Simulation summary

At the DFT-r2SCAN level, B2 RuSc (No. 221) shows a mean linear thermal expansion coefficient at 300 K of 8.769 10⁻⁶/K, a mean Grüneisen parameter at 300 K of 1.646, a heat capacity at constant pressure at 300 K of 48.44 J/(mol K) and an entropy at 298.15 K of 63.22 J/(mol K).
According to DFT-r2SCAN, Lu2AsPO8 (No. 119) has a mean linear thermal expansion coefficient at 300 K of 4.258 10⁻⁶/K, a thermal expansion coefficient across the c axis at 300 K of 3.769 10⁻⁶/K, a thermal expansion coefficient along the c axis at 300 K of 5.236 10⁻⁶/K, a mean Grüneisen parameter at 300 K of 0.820, a heat capacity at constant pressure at 300 K of 209.3 J/(mol K) and an entropy at 298.15 K of 213.8 J/(mol K).
According to DFT-r2SCAN, GaInTe5 (No. 82) has a mean linear thermal expansion coefficient at 300 K of 13.44 10⁻⁶/K, a thermal expansion coefficient across the c axis at 300 K of 15.06 10⁻⁶/K, a thermal expansion coefficient along the c axis at 300 K of 10.21 10⁻⁶/K, a mean Grüneisen parameter at 300 K of 0.582, a heat capacity at constant pressure at 300 K of 171.15 J/(mol K) and an entropy at 298.15 K of 320.95 J/(mol K).
According to DFT-PBEsol, MgCa (No. 65) has a mean linear thermal expansion coefficient at 300 K of 21.36 10⁻⁶/K, a mean Grüneisen parameter at 300 K of 1.266, a heat capacity at constant pressure at 300 K of 50.28 J/(mol K) and an entropy at 298.15 K of 74.58 J/(mol K).
According to DFT-PBEsol, A15 AuV3 (No. 223) has a mean linear thermal expansion coefficient at 300 K of 7.840 10⁻⁶/K, a mean Grüneisen parameter at 300 K of 1.715, a heat capacity at constant pressure at 300 K of 98.48 J/(mol K) and an entropy at 298.15 K of 125.56 J/(mol K).
At the DFT-PBEsol level, B2 AlSc shows a mean linear thermal expansion coefficient at 300 K of 12.82 10⁻⁶/K, a mean Grüneisen parameter at 300 K of 1.553, a heat capacity at constant pressure at 300 K of 46.56 J/(mol K) and an entropy at 298.15 K of 53.60 J/(mol K).
At the DFT-PBEsol level, tetragonal palladium monoxide (PdO) (No. 131) shows a mean linear thermal expansion coefficient at 300 K of 5.219 10⁻⁶/K, a mean Grüneisen parameter at 300 K of 1.058, a heat capacity at constant pressure at 300 K of 38.44 J/(mol K) and an entropy at 298.15 K of 40.70 J/(mol K). Measurements on it find a linear thermal expansion coefficient of 6.7 10⁻⁶/K (tetragonal, along a, 293 to 1023 K), a heat capacity of 31.4 J/(mol K) (298 K) and a standard entropy of 39.3 J/(mol K) (298 K).
At the PET-OMAD-S (machine-learned potential) level, aluminum diboride (AlB2) (No. 191) shows a mean linear thermal expansion coefficient at 300 K of 11.76 10⁻⁶/K, a mean Grüneisen parameter at 300 K of 2.020, a heat capacity at constant pressure at 300 K of 48.93 J/(mol K) and an entropy at 298.15 K of 35.31 J/(mol K). Experimentally, AlB2 (P6/mmm) has a heat capacity of 43.64 J/(mol K) (AlB2 type) and a standard entropy of 34.73 J/(mol K) (298.15 K).
According to PET-OMAD-S (machine-learned potential), AgCuMg2Sb2 (No. 115) has a mean linear thermal expansion coefficient at 300 K of 18.83 10⁻⁶/K, a mean Grüneisen parameter at 300 K of 1.975, a heat capacity at constant pressure at 300 K of 147.96 J/(mol K) and an entropy at 298.15 K of 223.02 J/(mol K).
According to DFT-PBEsol, antiperovskite AlSc3C has a mean linear thermal expansion coefficient at 300 K of 7.330 10⁻⁶/K, a mean Grüneisen parameter at 300 K of 1.170, a heat capacity at constant pressure at 300 K of 108.50 J/(mol K) and an entropy at 298.15 K of 116.65 J/(mol K).
At the PET-OMAD-S (machine-learned potential) level, Sc6BCSn2 (Fm-3m) shows a mean linear thermal expansion coefficient at 300 K of 8.082 10⁻⁶/K, a mean Grüneisen parameter at 300 K of 1.189, a heat capacity at constant pressure at 300 K of 217.9 J/(mol K) and an entropy at 298.15 K of 262.3 J/(mol K).
According to DFT-PBEsol, InSc2Al (No. 123) has a mean linear thermal expansion coefficient at 300 K of 13.20 10⁻⁶/K, a mean Grüneisen parameter at 300 K of 1.556, a heat capacity at constant pressure at 300 K of 97.68 J/(mol K) and an entropy at 298.15 K of 129.48 J/(mol K).
According to DFT-PBEsol, tetragonal platinum monosulfide (PtS) has a mean linear thermal expansion coefficient at 300 K of 3.345 10⁻⁶/K, a mean Grüneisen parameter at 300 K of 0.712, a heat capacity at constant pressure at 300 K of 43.16 J/(mol K) and an entropy at 298.15 K of 56.32 J/(mol K). When PtS (P42/mmc) is measured, the heat capacity is 43.4 J/(mol K) (cooperite (B17), 298 K) and the standard entropy is 55.06 J/(mol K) (298.15 K, third-law entropy from heat capacity).
At the PET-OMAD-S (machine-learned potential) level, Cd2MgC3N6 (No. 12) shows a mean linear thermal expansion coefficient at 300 K of 10.13 10⁻⁶/K, a mean Grüneisen parameter at 300 K of 1.135, a heat capacity at constant pressure at 300 K of 209.3 J/(mol K) and an entropy at 298.15 K of 231.7 J/(mol K).
According to DFT (LDA), rock-salt LiBr (Fm-3m) has a mean linear thermal expansion coefficient at 300 K of 38.72 10⁻⁶/K, a mean Grüneisen parameter at 300 K of 1.877, a heat capacity at constant pressure at 300 K of 49.84 J/(mol K) and an entropy at 298.15 K of 69.14 J/(mol K). Experiment gives LiBr (Fm-3m) a linear thermal expansion coefficient of 50 10⁻⁶/K (NaCl type), a Grüneisen parameter of 1.82 (rock salt, 295 K), a heat capacity of 48.94 J/(mol K) (298.15 K) and a standard entropy of 74.1 J/(mol K) (cubic, 298 K).
According to DFT-PBEsol, MgO2 (Pa-3) has a mean linear thermal expansion coefficient at 300 K of 8.610 10⁻⁶/K, a mean Grüneisen parameter at 300 K of 1.133, a heat capacity at constant pressure at 300 K of 54.42 J/(mol K) and an entropy at 298.15 K of 42.72 J/(mol K).